{"compound": "alpha-PbO2-type GeO2", "space_group": "Pbcn, #60", "method": "r²SCAN", "static dielectric constant": 13.0, "experiment": "GeO2 (P42/mnm): static permittivity = 14.5 (single crystal, in the basal plane, infrared reflectance)"}
{"compound": "Mn2Au4Pd3", "space_group": "C2/m", "system": "on the lattice of Mn2Au4Cu3", "method": "PBEsol+DMFT", "largest lasting moment of a d shell in the paramagnet [μB]": 3.937, "largest instantaneous moment of a d shell [μB]": 4.024}
{"compound": "hexagonal-diamond Ge", "system": "Al_Ge defect", "method": "HSE", "transition level above valence band (0/-1) [eV]": 0.02, "transition level below conduction band (0/-1) [eV]": 0.37, "experiment": "Ge (diamond, Fd-3m): defect level above the valence band = 0.011 eV (for Al, shallow acceptor), defect level above the valence band = 0.0102 eV (for Al, acceptor)"}
{"compound": "ScCu6Al6", "space_group": "Immm, #71", "method": "r²SCAN", "mean Bader charge (Sc) [e]": 1.48, "mean Bader charge (Cu) [e]": -1.19, "mean Bader charge (Al) [e]": 0.94}
{"compound": "Cu4CrSe4", "space_group": "I-42m, #121", "system": "temperature: 300 K", "method": "r²SCAN", "cubic forces at classical thermal displacements percent of harmonic": 27, "four phonon percent of heat carrying phonons scattering": 13, "tunnelling percent of conductivity": 4}
{"compound": "Hg2Tl7", "space_group": "P-3m1, #164", "method": "r2SCAN+rVV10", "density [g/cm³]": 11.96, "energy above competing phases [meV/atom]": 7, "cohesive energy [eV/atom]": 2.00, "states at Fermi level [per eV per atom]": 0.41}
{"compound": "spinel MgIn2S4", "system": "Al_Mg defect", "method": "HSE", "transition level above valence band (+1/0) [eV]": 2.70, "transition level below conduction band (+1/0) [eV]": 0.05}
{"compound": "HfTaNb4", "space_group": "C2/m, #12", "method": "r²SCAN", "remark": "metallic, and in good metals electrons carry most of the heat", "bulk over shear modulus": 5.76, "longitudinal sound speed [km/s]": 4.26, "transverse sound speed [km/s]": 1.60, "mean sound speed [km/s]": 1.82, "Debye temperature [K]": 204, "minimum lattice thermal conductivity [W/(m K)]": 0.59}
{"compound": "V5SiC2", "space_group": "I4/mcm, #140", "method": "r²SCAN", "remark": "metallic, and in good metals electrons carry most of the heat", "bulk over shear modulus": 1.39, "longitudinal sound speed [km/s]": 9.13, "transverse sound speed [km/s]": 5.53, "mean sound speed [km/s]": 6.11, "Debye temperature [K]": 828, "minimum lattice thermal conductivity [W/(m K)]": 2.3}
{"compound": "MgPd4Te", "space_group": "Amm2", "method": "r²SCAN", "plasma frequency [eV]": 4.91, "rms Fermi velocity [×10⁵ m/s]": 6.35, "resistivity times mean free path [×10⁻¹⁶ Ω m²]": 13.6, "lowest plasma frequency [eV]": 4.11, "highest plasma frequency [eV]": 5.75, "resistivity times mean free path along best axis [×10⁻¹⁶ Ω m²]": 10.0}
{"compound": "LaGeBO5 stillwellite", "space_group": "P31, #144", "system": "p-type carriers", "method": "HSE06 with spin–orbit coupling", "Seebeck coefficient at 900 K (doping 1e+18 per cm³) [μV/K]": 760, "Seebeck coefficient at 900 K (doping 1e+19 per cm³) [μV/K]": 562, "Seebeck coefficient at 900 K (doping 1e+20 per cm³) [μV/K]": 363, "Seebeck coefficient at 900 K (doping 1e+21 per cm³) [μV/K]": 155}
{"compound": "Ti2VAlC", "space_group": "P4/mmm", "method": "r²SCAN", "sunlight absorbed by an opaque piece [%]": 48, "daylight through a 10 nm film [%]": 18, "width of hyperbolic range [eV]": 0.00, "mean interband ε2 from 800 to 2500 nm": 28}
{"compound": "rock-salt CeN(110)", "system": "slab thickness = 3.5 Å", "method": "optPBE-vdW", "density of states within about 0.2 eV of the Fermi level [states/eV per atom]": 5.770}
{"compound": "NaTl2InCl4", "space_group": "P2/m, #10", "method": "r2SCAN+rVV10", "distance to the next valence band [eV]": 2.59}
{"compound": "CaTiIrO6", "space_group": "P-31c, #163", "method": "r²SCAN", "mean spins with what they induce (Ir) [μB]": 2.84}
{"compound": "TaSb2", "space_group": "C2/m, #12", "method": "HSE06 with spin–orbit coupling", "undoped conductivity over relaxation time (best conducting, 300 K) [×10¹⁸ per Ω m s]": 29, "undoped conductivity over relaxation time (best conducting, 600 K) [×10¹⁸ per Ω m s]": 33, "undoped conductivity over relaxation time (best conducting, 900 K) [×10¹⁸ per Ω m s]": 38, "undoped conductivity over relaxation time (second, 300 K) [×10¹⁸ per Ω m s]": 25, "undoped conductivity over relaxation time (second, 600 K) [×10¹⁸ per Ω m s]": 30, "undoped conductivity over relaxation time (second, 900 K) [×10¹⁸ per Ω m s]": 36}
{"compound": "CuAgAl2", "space_group": "Cmcm, #63", "method": "r²SCAN", "resistivity times mean free path along worst axis [×10⁻¹⁶ Ω m²]": 17.1}
{"compound": "Cu3V4O12", "space_group": "Cm, #8", "method": "r2SCAN+U", "magnetisation [T]": 0.062, "spin polarisation at Fermi level [%]": -100}
{"compound": "Cs3La3PuO8", "space_group": "R-3m, #166", "method": "r²SCAN", "mean electron effective mass [m_e]": 8.90}
{"compound": "Ga2Al2N3As", "space_group": "Cmm2, #35", "method": "PET-OMAD-S (machine-learned potential)", "volume [Å³/atom]": 13.4}
{"compound": "Ba3Cr2S6", "space_group": "R-3c, #167", "system": "temperature: 300 K", "method": "r²SCAN", "lattice thermal conductivity (a) [W/(m K)]": 1.8, "lattice thermal conductivity (b) [W/(m K)]": 1.8, "lattice thermal conductivity (c) [W/(m K)]": 2.9}
{"compound": "PbZrO3(001) with an AgAlSe2(101) overlayer", "method": "r2SCAN+rVV10", "work of separation [J/m²]": 1.37, "shortest distance across [Å]": 1.76, "interface dipole [eV]": 2.03}
{"compound": "Ba3Tc2O8(10-11)", "space_group": "R-3m, #166", "method": "r²SCAN", "surface energy [J/m2]": 0.56}
{"compound": "CdGaSbSe", "space_group": "R3m, #160", "system": "C_Sb defect", "method": "DD-RSH-CAM", "transition level above valence band (0/-1) [eV]": 0.03, "transition level below conduction band (0/-1) [eV]": 1.11}
{"compound": "SrYIn", "space_group": "I4/mmm, #139", "method": "r²SCAN", "mean Bader basin volume (Sr) [Å³]": 25.6, "mean Bader basin volume (Y) [Å³]": 25.7, "mean Bader basin volume (In) [Å³]": 56.2}
{"compound": "Ba3TeSe2", "space_group": "P-3m1", "method": "r2SCAN+rVV10", "hole mass (in the ab plane) [m_e]": 0.82, "hole mass (along c) [m_e]": 1.6}
{"compound": "MnCr2Se4", "space_group": "Fd-3m", "method": "r²SCAN", "magnetisation [T]": 0.85}
{"compound": "Ti2Mo5Co", "space_group": "Pmmm", "method": "PBEsol+DMFT", "largest lasting moment of a d shell in the paramagnet [μB]": 0.554, "largest instantaneous moment of a d shell [μB]": 1.775, "mass enhancement of the quasiparticles": 1.383}
{"compound": "IrI2Cl", "space_group": "C2/m, #12", "method": "HSE", "calculated layer band gap [eV]": 2.67}
{"compound": "ScMn6Ge6", "space_group": "P6/mmm, #191", "method": "r²SCAN", "permittivity at 633 nm (ε1)": 1.7, "permittivity at 633 nm (ε2)": 24}
{"compound": "Cu(SO4)2", "space_group": "C2/m, #12", "method": "HSE", "calculated band gap [eV]": 0.70}
{"compound": "C8H18N10S2", "space_group": "P-1, #2", "method": "r2SCAN+rVV10", "nearest neighbours (C–H) [Å]": 1.09, "nearest neighbours (N–N) [Å]": 1.26, "nearest neighbours (C–N) [Å]": 1.35, "nearest neighbours (C–S) [Å]": 1.78}